DFT results

Within rVV10, an antimony dopant on a tin site (site 2 of 2) in Sn2BiTaO6 [#146] (1 out of 8) (remark: doubtful) is found to have a substitutional energy of 1.80 eV. α-PbO [P4/nmm] was studied in r2SCAN+rVV10, where its lowest optical phonon frequency at Γ (imaginary shown as negative) equals 86.02 cm^-1. Within DFT-PBEsol, Ce2O3 [P-3m1] is found to have a volume per atom of 14.8 A^3/atom. In experiments on Ce2O3 (P321), the volume is 15.80 Å³/atom (diffraction). A scandium dopant on a silicon site in Al7Si16BC16N8 [#156] was studied in r2SCAN, against HSE06's band edges, where its acceptor ionization energy equals 1.00 eV, its depth ΔE of the deepest defect level from the closer of E_c and E_v equals 1.00 eV, its acceptor-related photoluminescence band maximum ħω_max equals 1.81 eV and its classical capture barrier height in the configuration coordinate diagram equals 1.84 eV. Within DFT (r2SCAN), TbMg3 [#225] is found to have a bulk modulus B of 43 GPa. Within r2SCAN+rVV10, RbCdBrCl2(001) [#127] is found to have a surface energy of 0.30 J m⁻². The (110) surface of Y3Ga5O12 [Ia-3d] was studied in DFT (r2SCAN), where its r²SCAN adsorption energy of N2 equals -0.29 eV. ScHfN2(110) [#123] (film thickness 9.0 Å) was studied in DFT (LDA) (remark: doubtful), where its WF equals 2.35 eV. Within HSE06 with spin–orbit coupling, electrons in Ba3Sn2O7 [Cmmm] is found to have a thermopower S with 1e+18 carriers/cm³ at 600 K of -441 uV/K, a thermopower S with 1e+19 carriers/cm³ at 600 K of -248 uV/K and a thermopower S with 1e+20 carriers/cm³ at 600 K of -90 uV/K. Within r2SCAN+rVV10, C16H12N2O3 [#2] is found to have a formation energy relative to the convex hull of 219 meV per atom, an atomisation energy per atom of 5.30 eV per atom and a density ρ of 1.51 g cm⁻³. Within DFT (r2SCAN), ScRuZn2 [#139] is found to have an average volume of scandium atoms by Bader partitioning of 10.0 Å³, an average volume of ruthenium atoms by Bader partitioning of 20.3 Å³ and an average volume of zinc atoms by Bader partitioning of 14.8 Å³. PbS (100) [Fm-3m] covered by SrS (100) [Fm-3m] was studied in r2SCAN+rVV10 with HSE06 band edges, where its band offset VBM(SrS) − VBM(PbS) equals -1.70 eV. An arsenic-site vacancy in BaAs2 [#7] (Wyckoff position 2a (0.11, 0.49, 0.24)) was studied in hybrid DFT (HSE06), where its charge-state transition level (-1/+1) referenced to the VBM equals 0.55 eV and its charge-state transition level (-1/+1) under the CBM equals 0.27 eV. LiGe2N3 [Cmc21] was studied in DFT (r2SCAN), where its vibrational contribution to the free energy at 50 K equals 85 meV per atom, its vibrational contribution to the free energy at 100 K equals 85 meV per atom, its vibrational contribution to the free energy at 200 K equals 79 meV per atom, its vibrational contribution to the free energy at 298 K equals 68 meV per atom, its vibrational contribution to the free energy at 600 K equals 1 meV per atom and its vibrational contribution to the free energy at 1000 K equals -141 meV per atom. Within HSE06 with spin–orbit coupling, electron transport in orthorhombic palladium disulfide is found to have a maximum power factor per unit relaxation time (PF/τ) for Seebeck magnitudes ≥ 100 μV/K at 300 K of 14 ×10¹⁰ W/(m K² s). Electron transport in YCuSnS3 [#11] was studied in HSE06 with spin–orbit coupling, where its thermopower S with 1e+18 carriers/cm³ at 600 K equals -621 uV/K, its thermopower S with 1e+19 carriers/cm³ at 600 K equals -424 uV/K, its thermopower S with 1e+20 carriers/cm³ at 600 K equals -236 uV/K and its thermopower S with 1e+21 carriers/cm³ at 600 K equals -82 uV/K.